Simulation summary

At the DFT-r2SCAN level, monoclinic Ag3Ni2La4 in P2/m, No. 10 shows a plasma frequency of 3.19 eV, a rms Fermi velocity of 3.45 ×10⁵ m/s, a resistivity times mean free path of 17.5 ×10⁻¹⁶ Ω m², a lowest plasma frequency of 2.55 eV, a highest plasma frequency of 3.57 eV and a resistivity times mean free path along best axis of 13.9 ×10⁻¹⁶ Ω m².
At the DFT-HSE06 level, rhombohedral ZnAg6F12 in R-3, No. 148 shows a calculated gap of one spin of 4.39 eV.
According to vdW-DF2, cubic perovskite calcium zirconium trioxide has an energy of formation of -3.50 eV/atom. Measurements on CaZrO3 (Pnma) find a formation enthalpy of -1765.2 kJ/mol (298 K).
At the sX-LDA level, orthorhombic lanthanum diselenide (LaSe2) in Immm, No. 71 shows a calculated band gap of 1.47 eV. Experiment gives LaSe2 (P21/c) a band gap of 1.06 eV (film, optical transmission).
According to DFT-r2SCAN, tetragonal Ir4TiLa2Si3 in P-4m2, No. 115 has a calculated band gap with spin-orbit coupling of 0.00 eV.
At the DFT-r2SCAN level, orthorhombic Sn2Sr3S7 in Pbam, No. 55 shows an electron mass (along c) of 0.19 m_e, an electron mass (along a) of 0.23 m_e and an electron mass (along b) of 0.26 m_e.
At the r2SCAN+U level, Rb2NiF4 in I4/mmm shows a field gradient Vzz (Rb) of 0.063 ×10²¹ V/m², a field gradient's asymmetry (Rb) of 0.00, a quadrupole coupling size (Rb) of 0.204 MHz, a highest NQR line (Rb) of 0.102 MHz, a field gradient Vzz (Ni) of -3.39 ×10²¹ V/m² and a field gradient's asymmetry (Ni) of 0.00.
According to DFT-r2SCAN, rhombohedral lanthanum sulphate (La2(SO4)3) in R-3c, No. 167 has a mean on site force constant (La) of 206 N/m, a mean on site force constant (S) of 1246 N/m and a mean on site force constant (O) of 354 N/m.
According to DFT-r2SCAN, monoclinic Ti6Ca2O11N2 in Cm, No. 8 has an electron density of states mass of 2.8 m_e, an effective density of conduction states at 300 K of 1.2e+20 per cm³, a distance to the next conduction band of 0.35 eV, a hole mass of 17 m_e, a hole density of states mass of 18 m_e and an effective density of valence states at 300 K of 1.8e+21 per cm³.
According to DFT-r2SCAN, monoclinic AlRuSc4 in C2/c, No. 15 has a states at the Fermi level per eV per atom of its element (Sc 3d) of 1.00, a states at the Fermi level per eV per atom of its element (Ru 4d) of 0.29 and a states at the Fermi level per eV per atom of its element (Al 3p) of 0.50.
At the r2SCAN+rVV10 level, monoclinic PuBeCsSe3 in P2_1/m, No. 11 shows a site moments (Pu) of 4.81 μB.
At the DFT-r2SCAN level, monoclinic AgNiCo2 in P2_1/m, No. 11 shows a density of states within about 0.2 eV of the Fermi level of 0.892 states/eV per atom, a spin polarisation near the Fermi level of -67.43 % and a largest spin moment on one atom of 1.941 μB.